TaGa3 (space group I4/mmm), +2.4% biaxial strain in the (001) plane by PBEsol -> cell volume per atom 16 Å3/atom [measured: unstrained TaGa3 (I4/mmm): volume = 16.05 Å³/atom (diffraction)]
CuInO2 (space group I-42d) by PBE -> cell volume per atom 14 Å3/atom [measured: CuInO2 (R-3m): volume = 13.60 Å³/atom (diffraction)]
CO2 (space group Pa-3) by r²SCAN -> cell volume per atom 14 Å3/atom [measured: volume = 14.82 Å³/atom (150 K, diffraction)]
Ba4Cu2Fe2O9 (space group C2) by r²SCAN -> cell volume per atom 16 Å3/atom